Laboratory data

composition	unit cell volume (measured) [Å³]
La2Br5 (P21/m, Z = 2, diffraction)	449.9
Ba3MgNb2O9 (1:2 ordered hexagonal perovskite, P-3m1, Z = 1)	204.7
H6C5N4 (P-1, 30 atoms per cell, 295 K, diffraction)	291.6
AgSbF6 (KSbF6 type, cubic, Ia-3, Z = 8, X-ray diffraction)	955.7
Zn (hexagonal, P63/mmc, 2 atoms per cell)	30.27
Fe2Mo4C (Fd-3m, 112 atoms per cell)	1428
CCl3 (Pnma, 32 atoms per cell, 293 K, diffraction)	751.7
Ce2Si2O7 (P41, 88 atoms per cell, diffraction)	1142
Dy3Ni6Si2 (Im-3m, 44 atoms per cell, X-ray powder diffraction)	673.1
Cs2CdI4 (P21/m, Z = 2, 295 K, diffraction)	681.3
NiP3 (NiP3 type, Im-3, 32 atoms per cell, annealed at 200 C, traces of NiP2, XRD)	478.5
Sn (white tin, tetragonal, I41/amd, 4 atoms per cell)	108.2
TlYbS2 (trigonal alpha-NaFeO2 type, R-3m, hexagonal axes, 12 atoms per cell, powder diffraction)	301.3
ZnTe6O13 (R-3, hexagonal axes, 120 atoms per cell, 86 K, diffraction)	1683
NbC (fcc, Fm-3m, Z = 4, 298 K)	89.31
CePdAl (P-62m, 9 atoms per cell)	191.1